Calculated properties

crystal & space group & observed & theory & result \\
\hline
TiGeO4 & I41md & - & hybrid DFT (HSE06) & calculated E$_{g}$ (direct) 3.20 eV; calculated SOC-corrected band gap 3.20 eV; density 5.21 g/cm³; decomposition energy (negative if stable) 58 meV/atom \\
cubic In$_{3}$AlP$_{4}$ & P$\bar{4}$3m & In3AlP4 (alloy, P63mc): band gap = 2.05 eV (nanostructure, 300 K, cathodoluminescence) & hybrid DFT (HSE06) & calculated E$_{g}$ (direct) 2.07 eV; calculated SOC-corrected band gap 2.04 eV \\
orthorhombic Sr$_{3}$GeTe$_{4}$ & Pmn2$_{1}$ & - & hybrid DFT (HSE06) & calculated E$_{g}$ (direct) 2.33 eV; calculated SOC-corrected band gap 1.99 eV; calculated E$_{g}$^dir (with SOC) 2.29 eV \\
triclinic C$_{17}$H$_{12}$FNO & P$\bar{1}$ & - & hybrid DFT (HSE06) & calculated E$_{g}$ (direct) 3.52 eV; calculated SOC-corrected band gap 3.51 eV \\